Simulation summary

Calculations on Hg$_{2}$MgS$_{3}$ [Cc] with MS2 (remark: doubtful: it includes the strain energy of another functional's geometry) yield a formation energy per atom of -0.64 eV/atom. Calculations on ordered Mg$_{0.5}$Hg$_{0.5}$S [I$\bar{4}$2d] with r2SCAN (remark: signs depend on the cell's orientation) yield a lattice contribution to the linear electro-optic coefficient r$_{63}$ of -6.45 pm/V and a lattice contribution to the linear electro-optic coefficient r$_{41}$ of -3.09 pm/V. Calculations on In on Zn's site next to N on O's site in wurtzite ZnO [P63mc] with HSE06 yield a spin magnetic moment in the +1 charge state of 1 Bohr magnetons and a spin magnetic moment in the 0 charge state of 0 Bohr magnetons. Calculations on Cl$_{8}$Cs$_{6}$Sn [R$\bar{3}$] with r2SCAN+rVV10 yield a mean atomic volume of 37.5 Å3/atom. With r2SCAN, we obtain for Al$_{2}$Au$_{3}$Y [Cmmm] a reflectance at a wavelength of 450 nm of 51 %, a reflectance at a wavelength of 550 nm of 48 %, a reflectance at a wavelength of 633 nm of 51 % and a reflectance at a wavelength of 650 nm of 52 %. With r2SCAN, we obtain for Au$_{2}$PtSr$_{3}$ [Cmmm] a plasma frequency ω$_{p}$ of 4.89 eV, a v$_{F}$,rms of 6.60 ×10⁵ m/s, an interconnect figure of merit ρλ of 14.6 ×10⁻¹⁶ Ω m², a lowest free-carrier plasma energy of 4.71 eV, a largest intraband plasma frequency of 5.12 eV and a resistivity × MFP along the best axis of 13.5 ×10⁻¹⁶ Ω m². Calculations on Ba$_{2}$BiKO$_{5}$ [Immm] ((010) biaxial strain, ε = -1%) with PBEsol yield a mean atomic volume of 18.3 Å3/atom. Calculations on C$_{2}$GeNiV$_{4}$ [P$\bar{6}$m2] with r2SCAN yield an unscreened free-electron (Drude) plasma energy of 3.24 eV, a smallest principal value of unscreened ħω_p of 1.80 eV, a lowest-energy plasmon of 18.71 eV, a plasmonic quality factor −ε$_{1}$/ε$_{2}$ at 633 nm of 0.00, a fraction of incident sunlight absorbed by an opaque specimen of 40 % and a light transmittance τ$_{v}$ of a 10 nm layer of 19 %. With r2SCAN+rVV10, we obtain for Pm-3m VIr3(100) on I-4 ZnAl2Se4(100) a minimum interfacial distance of 2.38 Å and an interfacial dipole shift of -0.703 eV. Calculations on MoTa$_{3}$ [P2$_{1}$/m] with PBEsol+DMFT yield a highest long-lived on-site d-electron moment in the paramagnetic (PM) phase of 0.066 Bohr magnetons, a largest instantaneous d-shell moment m$_{inst}$ of 1.713 Bohr magnetons and a ratio of the quasiparticle effective mass to the band mass of 1.018. With r2SCAN+rVV10, we obtain for a tetragonal MoO$_{2}$(101)/tetragonal TeO$_{2}$(100) stack a minimum interfacial distance of 1.70 Å and an interfacial dipole shift of -0.29 eV. With r2SCAN, we obtain for MnTa$_{8}$ [I4/mmm] a hyperbolic bandwidth of 0.00 eV, a metric chroma (C*) of 1, a lightness L* of 78, a CIELAB a* of 0.00, a b* color value (+ yellow, − blue) of 1 and a lowest plasma energy ħω_p over all polarisations of 4.86 eV. Calculations on Cd$_{2}$In$_{2}$Pd$_{3}$ [R$\bar{3}$m] with r2SCAN yield an interband ε$_{2}$ at 3 eV of 7.4 and an interband ε$_{2}$ at 5 eV of 5.4. Calculations on Ti on Ga's site next to interstitial H in beta-Ga2O3 [C2/m] with r2SCAN (remark: at or just beyond a band edge in HSE06) yield a transition level ε(+1/-1) measured from the VBM of 3.45 eV. With r2SCAN, we obtain for F$_{5}$PdSr [C2/c] a mass-specific isochoric heat capacity at 298 K of 0.523 kJ/(kg K). Calculations on Mo$_{2}$V$_{2}$W [R$\bar{3}$m] with PBEsol with spin–orbit coupling yield a room-temperature resistivity of 7.0 μΩ-cm. Calculations on P63/mmc Nb2AlC(0001) on Ibam SiSe2(110), fit 4 with r2SCAN+rVV10 (remark: this method failed a lab check: work of separation) yield a work of separation (WoS) of 2.13 J m-2. With r2SCAN, we obtain for CaH$_{2}$O$_{2}$-II a bulk elastic modulus of 56 GPa. In experiments on CaH2O2 (P-3m1), the bulk modulus is 37.8 GPa (powder, static compression). With PET-OMat-S (machine-learned potential), we obtain for ordered Sr$_{0.5}$Ca$_{0.5}$PbTe$_{0.5}$S$_{1.5}$ [Pm] a mean atomic volume of 29.1 Å3/atom. Calculations on HHgS [P2$_{1}$/c] with r2SCAN+rVV10 yield a calculated E$_{g}$ (direct) of 2.20 eV and a calculated band gap including spin-orbit coupling of 1.95 eV. With r2SCAN, we obtain for Al2NiHo [Cmcm] a nearest-neighbour Ni–Al distance of 2.44 Å and a nearest-neighbour Ho–Ni distance of 2.80 Å. With r2SCAN with spin–orbit coupling, we obtain for holes in AsBaMgPSr [Cmc2$_{1}$] a Seebeck coefficient S at T = 900 K and doping concentration 1e+18 cm⁻³ of 664 μV/K, a Seebeck coefficient S at T = 900 K and doping concentration 1e+19 cm⁻³ of 472 μV/K, a Seebeck coefficient S at T = 900 K and doping concentration 1e+20 cm⁻³ of 280 μV/K and a Seebeck coefficient S at T = 900 K and doping concentration 1e+21 cm⁻³ of 116 μV/K. Calculations on HgI$_{6}$InZr [P312] with r2SCAN+rVV10 yield a formation energy per atom of -0.68 eV/atom. Calculations on Bi substituting for Si in Sr2ZnSi2O7 [P-421m] (1 in 8) with DD-r2SCANH (remark: doubtful) yield a calculated largest energy gap near the Fermi level of 4.170 eV.